In experiments on P (Cmce), the linear thermal expansion coefficient is 8.47 10⁻⁶/K (A17 orthorhombic, 298 to 750 K, synchrotron powder XRD) and the linear thermal expansion coefficient is 6.72 10⁻⁶/K (A17 orthorhombic, along c, 298 to 750 K, synchrotron powder XRD). When black P (Cmce) is calculated with r2SCAN+rVV10, the axial thermal expansivity (1/a)(da/dT) at 300 K is 4.4 ×10⁻⁶ K⁻¹, the thermal expansion coefficient along the b axis at 300 K is 9.7 ×10⁻⁶ K⁻¹ and the axial thermal expansivity α_c at 300 K is 8.0 ×10⁻⁶ K⁻¹.
We ran DFT-r2SCAN on trigonal Ba5Nb4O15 (P-3m1) and found that its axial thermal expansivity (1/a)(da/dT) at 300 K is 12.5 ×10⁻⁶ K⁻¹, its thermal expansion coefficient along the b axis at 300 K is 12.5 ×10⁻⁶ K⁻¹ and its axial thermal expansivity α_c at 300 K is 13.7 ×10⁻⁶ K⁻¹.